We ran MACE-MPA-0 (machine-learned potential) on LiMgH3 [R3c] and found that its cell volume per atom is 9.6 Å^3/atom.
When Na3U3NpN8 [R-3m] is calculated with r2SCAN meta-GGA, the cell volume per atom is 15.9 Å^3/atom.
When Co12In4C3 [P4/mmm] is calculated with r2SCAN meta-GGA, the cell volume per atom is 11.6 Å^3/atom.
We ran r2SCAN meta-GGA on Sr2IrGa2 [C2/m] and found that its cell volume per atom is 25.6 Å^3/atom.
When TiVMoSe5 [Pmn2_1] is calculated with r2SCAN+rVV10, the cell volume per atom is 20.4 Å^3/atom.
When Ag2CuAl3 [P4/mmm] is calculated with DFT (PBEsol), the cell volume per atom is 15.2 Å^3/atom.
We ran HSE06 hybrid DFT on K6Cu2IBr3 [C2] and found that its cell volume per atom is 39.9 Å^3/atom.
We ran r2SCAN meta-GGA on CoPt3 [Pm-3m] and found that its cell volume per atom is 14.5 Å^3/atom. When CoPt3 (Pm-3m) is measured, the volume is 14.06 Å³/atom (diffraction).
We ran PET-OMAD-S (machine-learned potential) on Mg2Sc6O [Fm-3m] (at 4.5 GPa) and found that its cell volume per atom is 18.9 Å^3/atom.
When LuPdSn [P-62m] is calculated with r2SCAN meta-GGA, the cell volume per atom is 20.8 Å^3/atom.
When Al2SeSTe [Cc] is calculated with DFT (PBEsol), the cell volume per atom is 26.3 Å^3/atom.
We ran r2SCAN meta-GGA on a random alloy of Sr(AgxRh1−x)2Ge2 (x = 0.25) [I4/mmm] and found that its cell volume per atom is 19.6 Å^3/atom.
When GeAsSe [Pnna] is calculated with r2SCAN+D3(BJ), the cell volume per atom is 25.7 Å^3/atom. When it is measured, the volume is 24.94 Å³/atom (diffraction).
We ran r2SCAN meta-GGA on Gd2HfO5 [Cmcm] and found that its cell volume per atom is 16.0 Å^3/atom.
When Cd2Pb3O8 [C2/m] is calculated with PET-OMat-S (machine-learned potential), the cell volume per atom is 15.8 Å^3/atom.
When Hf3CuSi3 [C2/m] is calculated with r2SCAN meta-GGA, the cell volume per atom is 16.1 Å^3/atom.
We ran r2SCAN+D3(BJ) on WSnS2Se2 [R3m] (at 4.5 GPa) and found that its cell volume per atom is 19.8 Å^3/atom.
When ordered Mg0.5Zn0.5Te [P-31m] is calculated with DFT (PBEsol), the cell volume per atom is 24.4 Å^3/atom.
When RbClF [I4/mmm] is calculated with mBEEF, the cell volume per atom is 25.7 Å^3/atom.
We ran LAK on terbium scandate [Pnma] and found that its cell volume per atom is 12.6 Å^3/atom. As measured, TbScO3 (Pnma) has a volume of 12.39 Å³/atom (diffraction).
We ran DFT (PBEsol) on Ga5PSb4 [I-4] (at 3 GPa) and found that its cell volume per atom is 25.3 Å^3/atom.
We ran DFT (PBEsol) on AgCo [P4/mmm] and found that its cell volume per atom is 13.7 Å^3/atom.
We ran DFT (PBEsol) on lithium metathiogermanate [Imm2] and found that its cell volume per atom is 20.1 Å^3/atom.
When Mn3Cr2Si3O12 [Ia-3d] is calculated with r2SCAN+U, the cell volume per atom is 10.2 Å^3/atom. Experiment gives it a volume of 10.22 Å³/atom (diffraction).
When MnTe2 [Cmce] (-0.8% biaxial strain in the (001) plane) is calculated with r2SCAN+rVV10, the cell volume per atom is 26.8 Å^3/atom. Experimentally, unstrained MnTe2 (Pa-3) has a volume of 27.89 Å³/atom (diffraction).
When SrCuSi [P6_3/mmc] is calculated with r2SCAN meta-GGA, the cell volume per atom is 22.6 Å^3/atom.
When B2 PdAl is calculated with PET-OMAD-S (machine-learned potential), the cell volume per atom is 14.1 Å^3/atom.
We ran r2SCAN meta-GGA on Ta4V2C3S3 [C2/c] and found that its cell volume per atom is 13.0 Å^3/atom.
We ran DFT (PBEsol) on ordered Ga2Se2Te0.5S0.5 [Pmm2] (superlattice period 2 + 2) and found that its cell volume per atom is 27.8 Å^3/atom.
We ran PET-OMAD-S (machine-learned potential) on Ba5Ca [P-62m] and found that its cell volume per atom is 54.9 Å^3/atom.
We ran r2SCAN meta-GGA on Na2RhO3 [C2/m] and found that its cell volume per atom is 11.1 Å^3/atom.
We ran r2SCAN+U on Cu2MoO4 [P4/nbm] and found that its cell volume per atom is 13.4 Å^3/atom.